Computed values

orthorhombic Ga1 Pd6 Zr1 (space group Amm2, orthorhombic), biaxially strained by +1.5% in the (001) plane, cell otherwise fixed by r2SCAN -> average nearest-neighbor distance ⟨dNN⟩ 2.760 angstrom, shortest bond length from Pd to its first coordination sphere 2.665 angstrom, distance from Pd to its farthest first-shell neighbor 2.910 angstrom
diamond cubic Si (space group Fd-3m, cubic), indium substitutional paired with nickel at an interstitial site by HSE06 -> (0/+1) donor level above the valence band 0.12 eV, (0/+1) donor level below the conduction band 1.02 eV, (−1/0) acceptor level above the valence band 0.65 eV, (−1/0) acceptor level below the conduction band 0.49 eV
tetragonal Au1 Cu1 Pt4 (space group P4/mmm, tetragonal), (110) slab, slab thickness = 7.8 Å by vdW-DF3-opt2 -> computed bandgap 0.00 eV
tetragonal Mg1 Ni1 Pd2 (space group P4/mmm, tetragonal) by r2SCAN -> theoretical density 8.76 g/cm3, energy above the convex hull of competing phases 93 meV atom⁻¹, atomisation energy per atom 3.99 eV per atom, D(EF) 0.42 per eV per atom
orthorhombic Au6 In1 Y1 (space group Pmm2, orthorhombic) by r2SCAN -> real part of the relative permittivity at 633 nm -13, ε″(633 nm) 18
orthorhombic Co3 Ga2 Mn3 (space group Pmmm, orthorhombic) by r2SCAN, harmonic -> max. phonon freq. (r2SCAN) 299 cm⁻¹, lowest phonon frequency at cell-doubling wave vectors from r2SCAN (negative values denote imaginary modes) 68 cm⁻¹, edge wavenumber ratio ν_high/ν_low for the first gap in the r2SCAN lattice vibration spectrum (1 in the absence of a gap) 1, harmonic ρc_v(298 K) from r2SCAN 3.009 MJ/(m³·K)
orthorhombic Ga5 Rh6 Ta1 (space group Cmmm, orthorhombic) by r2SCAN -> principal EFG component Vzz at the Ta site -4.52 ×10²¹ V/m², Ta-site field-gradient asymmetry parameter 0.43, modulus of the tantalum nuclear quadrupole coupling e²Qq/h 346 MHz, highest NQR transition frequency for Ta 72.8 MHz
wurtzite InSb by r2SCAN + SOC (remark: The undoped crystal's own electrons and holes change the coefficient by 10 μV/K or more up to 10¹⁹ per cm³ at 300 K, up to 10¹⁹ at 600 K and up to 10¹⁹ at 900 K, and the second set's often at heavier doping and lower temperature too. Those values, of which some even have their sign reversed, hang on the gap, and on giving electrons and holes the same relaxation time. r2SCAN can close a real gap. HSE06 gives these bands a gap of 0.12 eV) -> σa/τ (undoped, 300 K) 0.34 ×10¹⁸ per Ω m s, σa/τ (undoped, 600 K) 0.92 ×10¹⁸ per Ω m s, σa/τ (undoped, 900 K) 1.8 ×10¹⁸ per Ω m s, intrinsic σ/τ along c at 300 K 0.25 ×10¹⁸ per Ω m s, intrinsic σ/τ along c at 600 K 0.82 ×10¹⁸ per Ω m s, intrinsic σ/τ along c at 900 K 1.5 ×10¹⁸ per Ω m s
monoclinic Ag1 Ga1 Te3 Zn1 (space group Cm, monoclinic), vacant silver site by r2SCAN+rVV10 with HSE06 band edges -> (−1/0) acceptor level above the valence band 0.03 eV, (−1/0) acceptor level below the conduction band 0.94 eV
tetragonal Mo6 V1 W1 (space group P4/mmm, tetragonal) by r2SCAN -> density of states at the Fermi level 0.46 per eV per atom
orthorhombic MgH4C4O6 (space group I222, orthorhombic) by r2SCAN -> Bader volume averaged over Mg sites 4.7 Å³, Bader volume averaged over H sites 3.6 Å³, Bader volume averaged over C sites 5.2 Å³, Bader volume averaged over O sites 15.3 Å³
monoclinic Br4 Ca3 Cl4 Sr1 (space group Cm, monoclinic) by PBEsol -> heat of formation -2.35 eV per atom
orthorhombic Ni2 U1 Zn3 (space group Imm2, orthorhombic), (211) slab by r2SCAN -> specific surface energy 1.35 J m⁻²
trigonal SrZn2As2(0001)/cubic Ge(111) interface by r2SCAN+rVV10 -> interface separation energy 1.49 J m⁻², shortest nearest-neighbor distance across the interface 2.46 angstrom
tetragonal As1 S4 Sm1 Sr4 (space group I4/m, tetragonal), neutral vacant sulfur site, at the S-rich extreme by r2SCAN+rVV10 -> E_f 5.36 eV
AlB2-type MgB2 by revTPSS -> modulus of elasticity in shear (isotropic) 125 GPa, E (polycrystalline average) 294 GPa, Poisson coefficient ν in the isotropic approximation 0.175, elastic stiffness coefficient c11 432 GPa, elastic stiffness coefficient c12 57.6 GPa, elastic stiffness coefficient c13 37.9 GPa; vs experiment: shear modulus 115.6 GPa (polycrystal, 295 K, resonant ultrasound spectroscopy), Young's modulus 273.5 GPa (ceramic, resonant ultrasound spectroscopy), Poisson's ratio 0.183 (ceramic, resonant ultrasound spectroscopy)
monoclinic Cs7 Cu7 O16 (space group C2/m, monoclinic), (11-2) slab by r2SCAN+U (remark: may be polar) -> specific surface energy 0.39 J m⁻²
tetragonal Ba1 H1 S2 Sc1 (space group P4/mmm, tetragonal) by r2SCAN -> energy separation ΔE to the next valence band 0.52 eV
tetragonal F7 Fr3 Ni2 (space group I4/mmm, tetragonal) by HSE06 -> magnitude of the largest Ni magnetic moment within atomic spheres 1.75 μ_B
amorphous HfO2, H on O's site by HSE06 (remark: this method failed its lab check; a learned potential made the glass; the carrier often lies away from the defect) -> standard deviation of the thermodynamic transition level ε(+1/-1) with respect to the VBM, over sites 0.10 eV
cubic Pa3 Rh3 Sb4 (space group I-43d, cubic) by r2SCAN -> E_hull 0.0 meV atom⁻¹, atomisation energy per atom 5.51 eV per atom, theoretical density 11.15 g/cm3, E_form (SOC) -0.966 eV per atom
beta-Ga2Se3 (space group Cc, monoclinic), r2SCAN-optimized structure by G0W0 from r2SCAN -> computed minimum direct band gap 2.45 eV; vs experiment: band gap 2.28 eV (optical absorption edge)
orthorhombic Al2 Ba3 Ni2 (space group Pbcm, orthorhombic) by r2SCAN -> bare plasma frequency ωpl 1.48 eV, √⟨v_F²⟩ 1.80 ×10⁵ m/s, ρλ 44.6 ×10⁻¹⁶ Ω m², ħω_p,min 1.35 eV, Drude plasma energy (maximum over directions) 1.55 eV, ρ0λ along the best axis 42.3 ×10⁻¹⁶ Ω m²
tetragonal Ta3B2(111)/orthorhombic BaCO3(100) interface by r2SCAN+rVV10 -> shortest nearest-neighbor distance across the interface 2.04 angstrom, interface dipole potential step ΔV 1.35 eV